First-principles data

Formula & Space group & Case & Functional & Remark & Result & expt. \\
\hline
Hf3Ge2 on AlP(001) & - & - & r2SCAN & - & specific interface energy γ$_{i}$ 0.60 J/m^2 & - \\
Mn$_{2}$CaAs$_{2}$ & P$\bar{3}$m1, trigonal & at 600 K & r2SCAN & - & Λ$_{median}$ of heat-carrying phonons 13 nm; median v$_{g}$ (heat carriers) 2.4 km s⁻¹; thermal-conductivity-weighted median phonon lifetime 5.2 ps & - \\
UTl$_{6}$O$_{12}$ & R$\bar{3}$, rhombohedral & temperature: 300 & Boltzmann equation in the hybrid HSE06 & - & average lattice thermal conductivity at 300 K from the Boltzmann transport equation (HSE06) 1.77 W/(m·K); lattice thermal conductivity along the least conductive direction at 300 K (BTE, HSE06) 1.67 W/(m·K); highest-to-lowest directional ratio of lattice thermal conductivity κ$_{l}$ at 300 K obtained by solving the BTE with HSE06 1.18; average phonon linewidth as a percentage of frequency at 300 K from a BTE calculation at the HSE06 level 7.90 %; relative weight of the Wigner coherence term in κ$_{lat}$ at 300 K (BTE with the HSE06 hybrid functional) 47.00 % & - \\
β-NaFeO2-type magnesium silicon nitride & - & at 300 K & r2SCAN & - & phononic part of the thermal conductivity for heat flow along the crystallographic a axis 54 W/(m·K); lattice thermal conductivity along [010] 61 W/(m·K); κ$_{ph}$ ∥ c 60 W/(m·K) & thermal conductivity 23 W/(m K) (ceramic, 300 K), thermal conductivity 23 W/(m K) (polycrystal, 300 K) \\
P-6m2 TaN(10-10) on P212121 BaSiO3(001) & - & - & r2SCAN+rVV10 & this method failed a lab check: work of separation & separation work 0.93 J/m^2 & - \\
Na2Mn2VSe6 & C2/m & - & r2SCAN & - & d$_{NN}$(Mn–Se) 2.53 Å; d$_{NN}$(V–Se) 2.56 Å; d$_{NN}$(Na–Se) 2.95 Å & - \\
TaCo2Ga & Fm-3m & -3.6% biaxial strain in the (001) plane & HSE06 & - & volume 12.7 A^3/atom & unstrained TaCo2Ga (Fm-3m): volume 12.99 Å³/atom (diffraction) \\
ZrV2Fe9 & R-3m & - & r2SCAN + spin-orbit coupling & - & V orbital moment for magnetization along the c axis -0.051 Bohr magnetons; V orbital moment for magnetization along the a axis -0.049 Bohr magnetons & - \\
AgMg$_{2}$Sc$_{2}$ & I4/mmm, tetragonal & - & r2SCAN with the coupling to phonons & - & Sommerfeld coefficient γ (r2SCAN, SOC-corrected where applicable) 10.51 mJ/(mol K²) & - \\
Pd$_{3}$NiNb$_{4}$Hf$_{4}$ & I4mm, tetragonal & - & HSE06 & doubtful: it includes the strain energy of another functional's geometry & ΔH$_{f}$ -0.42 eV/atom & - \\
InKS$_{2}$ & R$\bar{3}$m, rhombohedral & - & r2SCAN & - & d$_{NN}$(In–S) 2.67 Å; d$_{NN}$(K–S) 3.16 Å & - \\
half-Heusler CdLiSb & - & - & r2SCAN+rVV10 & - & vib. free energy (50 K) 27 meV per atom; vib. free energy (100 K) 21 meV per atom; vib. free energy (200 K) -3 meV per atom; vib. free energy (298 K) -37 meV per atom; vib. free energy (600 K) -187 meV per atom; vib. free energy (1000 K) -444 meV per atom & - \\
CrInMnS$_{4}$ & Imma, orthorhombic & - & r2SCAN & - & bulk/shear modulus ratio 2.40; longitudinal sound velocity 5.49 km s⁻¹; shear sound velocity 2.84 km s⁻¹; mean sound velocity v$_{m}$ 3.18 km s⁻¹; Debye temperature (Θ$_{D}$) 347 K; minimum lattice thermal conductivity 0.84 W/(m·K) & - \\
Al$_{2}$GaCu$_{3}$Se$_{6}$ & C2, monoclinic & conduction-band electrons & r2SCAN + spin-orbit coupling & - & peak relaxation-time-normalized power factor at 300 K 1.5 ×10¹⁰ W/(m K² s); peak relaxation-time-normalized power factor at 600 K 3.9 ×10¹⁰ W/(m K² s); peak relaxation-time-normalized power factor at 900 K 6.8 ×10¹⁰ W/(m K² s) & - \\
Ga$_{7}$InN$_{8}$ & Cm, monoclinic & - & r2SCAN & - & electronic part of the relative permittivity (ε$_{el}$) 5.70; ionic permittivity 4.67; refractive index (RI) 2.39; Δn 0.035; reflectance in the transparent region below the gap 0.168; α$_{el}$ 27.6 Å³ per formula unit & - \\
CsAlS2 & Ama2 & - & r2SCAN & - & ΔH$_{f}$ -1.55 eV/atom & - \\
KPSeS$_{2}$ & Immm, orthorhombic & - & r2SCAN+rVV10 & - & electron DOS effective mass 1.7 m0; effective conduction band density of states (300 K) 5.8e+19 cm^-3; splitting between the lowest and second-lowest conduction bands 0.60 eV; m$_{h}$ 1.1 m0; m$_{dh}$* 2.9 m0; effective DOS N$_{v}$ (T = 300 K) 1.2e+20 cm^-3 & - \\
Pd$_{3}$Ni & Pm$\bar{3}$m, cubic & - & r2SCAN & - & volume 14.0 A^3/atom & - \\
Pd$_{2}$WNb & Pmmm, orthorhombic & - & PBEsol & - & lowest zone-centre optic mode frequency (negative when imaginary) 101.2 cm^-1; EPC constant λ 0.369; electron mean free path at 300 K 8.289 nm & - \\
AgZr$_{2}$Mg$_{2}$ & I4/mmm, tetragonal & - & r2SCAN & metallic, and in good metals electrons carry most of the heat & bulk/shear modulus ratio 1.93; longitudinal sound velocity 4.71 km s⁻¹; shear sound velocity 2.61 km s⁻¹; mean sound velocity v$_{m}$ 2.91 km s⁻¹; Debye temperature (Θ$_{D}$) 313 K; minimum lattice thermal conductivity 0.72 W/(m·K) & - \\
Ag$_{4}$La$_{3}$Si$_{4}$ & Immm, orthorhombic & - & r2SCAN & - & reflectivity (450 nm) 51 %; reflectivity (550 nm) 49 %; reflectivity (633 nm) 46 %; reflectivity (650 nm) 46 % & - \\
BiRhBaSb & P4/nmm, tetragonal & - & r2SCAN+rVV10 & - & absolute value of the spin moment μ$_{S}$ at the Rh site (SOC included) 0.33 Bohr magnetons; total spin magnetic moment with spin-orbit coupling 0.42 μB per formula unit & - \\
interface of AlSb with Hg$_{x}$Zn$_{1-x}$Te (x = 0.5), coherently strained to (110)-oriented AlSb & - & - & HSE06 + spin-orbit coupling & - & hole barrier from AlSb into Hg$_{0.5}$Zn$_{0.5}$Te -0.0803 eV; calculated band gap of AlSb 1.54 eV; calculated band gap of Hg$_{0.5}$Zn$_{0.5}$Te 0.714 eV & - \\
C$_{6}$H$_{6}$MnO$_{6}$S & Pnma, orthorhombic & - & r2SCAN+rVV10 & - & compression modulus 29 GPa & - \\
MgCeNaBr$_{6}$ & P$\bar{3}$1c, trigonal & - & r2SCAN+U & - & volume 32.1 A^3/atom & - \\
ThP$_{2}$ & Pnma, orthorhombic & - & r2SCAN & - & absorption cross section per unit volume of a small sphere in water from 400 to 700 nm 7.1 μm²/μm³; absorption cross section per unit volume of a small sphere in water from 700 to 1350 nm 2.3 μm²/μm³ & - \\
interface between Hf$_{2}$Ga$_{3}$ and 3C-SiC(100) & - & - & r2SCAN & - & specific interface energy γ$_{i}$ 2.17 J/m^2 & - \\
TiLi$_{2}$KCl$_{6}$ & P$\bar{1}$, triclinic & - & r2SCAN+U+rVV10 & - & avg. Bader charge (K) 0.88 e; avg. Bader charge (Li) 0.91 e; avg. Bader charge (Ti) 1.94 e; avg. Bader charge (Cl) -0.77 e & - \\
Zr$_{4}$GeSi & I422, tetragonal & - & HISS & - & lowest zone-centre optic mode frequency (negative when imaginary) 141.1 cm^-1 & - \\
AlCo$_{3}$ & Fm$\bar{3}$m, cubic & - & r2SCAN & - & net magnetization 1.26 T; degree of spin polarisation at the Fermi energy -58 % & - \\
Ge$_{2}$N & P2$_{1}$/c, monoclinic & - & r2SCAN & - & volume 19.8 A^3/atom & - \\
CaPdSn & P-62m & - & r2SCAN & - & modulus of rigidity 31.2 GPa; elastic modulus (E) 82.3 GPa; Poisson coefficient 0.32; ρ 6.57 g/cm³; bulk modulus −V(∂P/∂V) 75.0 GPa; A$_{U}$ 0.10 & - \\